Simulation summary

r2SCAN meta-GGA predicts that La2BC (C2/m, monoclinic) has a G-modulus of 16 GPa and an E of 42 GPa.
DFT (PBEsol) predicts that Sc6Al2CO (Fm-3m, cubic) has a DOS within ~0.2 eV of E_F of 0.482 states/eV per atom, a polycrystalline shear modulus in the Voigt-Reuss-Hill approximation of 84.10 GPa, an isotropic Young's modulus in the Voigt–Reuss–Hill (VRH) scheme of 200.2 GPa, a C11 of 225.3 GPa, a C12 of 48.95 GPa and a C44 of 81.48 GPa.
r2SCAN+rVV10 predicts that Fm-3m TiN(100) on Pm-3m LaZn(100) has a W_sep of 1.64 J m-2, a shortest distance across the interface of 1.98 Å and a work function difference (TiN minus LaZn) of -1.33 eV.
r2SCAN meta-GGA gives the (100) surface of Ho3Ag4Sn4 (Immm, orthorhombic) (terminated by Ho3Ag4Sn4 over Ho3Ag4Sn4) an outward displacement of the outermost Ag atoms relative to the slab centre of -0.06 Å and an outward displacement of the outermost Ho atoms relative to the slab centre of -0.23 Å.
r2SCAN meta-GGA predicts that Mg3Mo2Al18 (Fd-3m, cubic) has an averaged Mg self-IFC of 48 N/m, an averaged Mo self-IFC of 258 N/m and an averaged Al self-IFC of 108 N/m.
r2SCAN meta-GGA predicts that Rb3BaBi(P2O7)2 (P21, monoclinic) has an elastic constant C46 of 0.8 GPa.
r2SCAN meta-GGA gives La5InGe2 (I4/mcm, tetragonal) a crystal density of 6.22 g cm⁻³.
r2SCAN+U predicts that MgFe2O4 (magnesium ferrite) (Cmcm, orthorhombic) has a DOS effective mass m_d* of the conduction band of 5.9 mₑ, a CB effective density of states at 300 K of 3.6e+20 per cm³, a gap to the next-higher conduction band in the same spin channel of 0.00 eV, a m_h* of 3.1 mₑ, a valence band DOS mass of 4.1 mₑ and a valence band effective density of states N_v at 300 K of 2.1e+20 per cm³.
rSCAN predicts that Al2AsSb (P-4m2) (-1.2% biaxial strain in the (001) plane) has an energy difference ΔE with respect to the unstrained lattice of 2.497 meV atom⁻¹ and an avg. in-plane stress (+ = tension) of -1.278 GPa.
PET-OMAD-S (machine-learned potential) gives TiAlRu (Pmma, orthorhombic) a formation enthalpy of -0.47 eV per atom.
r2SCAN+U gives Zn2Mn3O8 (C2/m) a formation enthalpy of -1.83 eV per atom.
dielectric-dependent PBE0 predicts that the In2AsP–amorphous Hf0.7Ga0.3O1.85 interface (remark: a learned potential made the glass; this method failed its lab check) has a theoretical E_g,ins of 5.968 eV.
r2SCAN meta-GGA predicts that Rh2In3 (P-3m1) (at 16 GPa) has a lowest ω_opt(Γ) (< 0 if imaginary) of 121.9 1/cm.
r2SCAN meta-GGA gives SiLaOxNy glass (Si:La = 86:14, O:N = 71:29) (remark: a learned potential made the glass) an energy of formation (E_form) of -2.414 eV per atom.
MS-PBEl predicts that Hg2AgSb (Amm2, orthorhombic) (remark: doubtful: it includes the strain energy of another functional's geometry) has a formation enthalpy of 0.07 eV per atom.
r2SCAN+U predicts that Mg2CoF6 (R3, rhombohedral) has a valence-band hole effective mass within the ab plane of 46 mₑ.
HSE06+SOC gives holes in MoTe2 (P-6m2) a largest ratio of power factor to scattering time at 300 K of 5.3 ×10¹⁰ W/(m K² s), a largest ratio of power factor to scattering time at 600 K of 11 ×10¹⁰ W/(m K² s) and a largest ratio of power factor to scattering time at 900 K of 23 ×10¹⁰ W/(m K² s).
r2SCAN with HSE06 band edges gives a La self-interstitial (La_i) in lanthanum zirconate pyrochlore (in the growth environment that most promotes this defect) (remark: further charges may be stable) a formation energy E_f of the defect with charge +3 for a Fermi level at the top of the valence band of -8.20 eV, a formation energy E_f of the defect with charge +2 for a Fermi level at the top of the valence band of -3.59 eV and a formation energy E_f of the defect with charge +1 for a Fermi level at the top of the valence band of 0.44 eV.
r2SCAN meta-GGA predicts that Zr5CuPb3 (P63/mcm, hexagonal) has a net spin moment of 0.00 μB per atom.
r2SCAN+rVV10 gives La4Bi3As (Cmmm) a V_zz(As) of -0.59 ×10²¹ V/m², a (V_xx − V_yy)/V_zz at the As site of 0.65, a magnitude of C_Q(As) of 4.42 MHz and a highest ν_NQR(As) of 2.36 MHz.
r2SCAN meta-GGA gives ordered TaW0.5Mo0.5 (P4/mmm, tetragonal) an ω_p of 7.84 eV, a Fermi-surface rms average of v_F of 7.45 ×10⁵ m/s and a resistivity–mean free path product (ρλ) of 6.84 ×10⁻¹⁶ Ω m².
HSE06 hybrid DFT gives Hf on Zr's site in amorphous Zr2Al2O7 (remark: this method failed its lab check; a learned potential made the glass; the carrier often lies away from the defect) a σ of ε(+1/0) − E_VBM over sites of 0.29 eV and a σ of ε(0/-1) − E_VBM over sites of 0.15 eV.
r2SCAN meta-GGA predicts that ZrNi15Si4 (P4/mmm, tetragonal) has a V_zz(Zr) of 1.47 ×10²¹ V/m², a (V_xx − V_yy)/V_zz at the Zr site of 0.00, a magnitude of C_Q(Zr) of 6.26 MHz and a highest ν_NQR(Zr) of 1.88 MHz.
r2SCAN meta-GGA predicts that YHf5 (P-62m, hexagonal) has an unscreened Drude plasma frequency ħω_p of 3.24 eV, a minimum unscreened plasma energy over polarizations of 2.82 eV, a lowest-energy plasmon of 8.65 eV, a solar-weighted absorptance of an optically thick sample of 43 %, a fraction of daylight transmitted by a 10-nm-thick film of 20 % and a width of the hyperbolic frequency range of 0.00 eV.
r2SCAN+rVV10 predicts that PrTeI (Pmmn) has a volume of 38.2 Å³ per atom.
HSE06+D3(BJ) predicts that Ta at the In position (TaIn) in beta-indium monoselenide (1/16 substitution) (remark: doubtful) has a theoretical largest eigenvalue gap in the neighborhood of the Fermi level of 0.604 eV. In the lab, undoped InSe (P63/mmc) shows a band gap of 1.34 eV (12 K, photoluminescence).
r2SCAN+rVV10 shifted to the HSE06 gap predicts that RbTl2ErBr6 (R3, rhombohedral) (remark: 4f levels left out) has a direct-transition absorption onset at α = 1 × 10⁴ cm⁻¹ of 4.99 eV, a theoretical energy difference ΔE (absorption onset minus band gap) of 0.16 eV, a direct-transition absorption onset at α = 10 × 10⁴ cm⁻¹ of 4.99 eV, an absorption coefficient at 589 nm from direct transitions of 0.00 per μm and an ideal solar cell efficiency η (thickness L = 0.5 μm, direct absorption) of 0.0 %.
r2SCAN meta-GGA predicts that PdZn11In (C2/m, monoclinic) has a worst-axis ρ_0λ of 11.7 ×10⁻¹⁶ Ω m².
r2SCAN meta-GGA predicts that Ba3ZrOs2O9 (P63/mmc, hexagonal) has a formation enthalpy of -2.52 eV per atom.
r2SCAN meta-GGA predicts that Ta2Pd3Se8 (Pbam, orthorhombic) has a DOS effective mass m_d* of the conduction band of 1.2 mₑ, a CB effective density of states at 300 K of 3.2e+19 per cm³, a gap to the next-higher conduction band of 0.00 eV, a m_h* of 1.6 mₑ, a valence band DOS mass of 2.1 mₑ and a valence band effective density of states N_v at 300 K of 7.8e+19 per cm³.
r2SCAN shifted to the HSE06 gap predicts that Na2ZrTeS2 (C2/m, monoclinic) has a theoretical energy difference ΔE (absorption onset minus band gap) of 0.37 eV, a direct-transition absorption onset at α = 10 × 10⁴ cm⁻¹ of 2.50 eV, an absorption coefficient at 589 nm from direct transitions of 2.2 per μm and an ideal solar cell efficiency η (thickness L = 0.5 μm, direct absorption) of 17.0 %.
DFT (PBEsol) gives YWF6 (Fm-3m, cubic) ((001) in-plane biaxial strain of -0.5%) a volume of 18.1 Å³ per atom.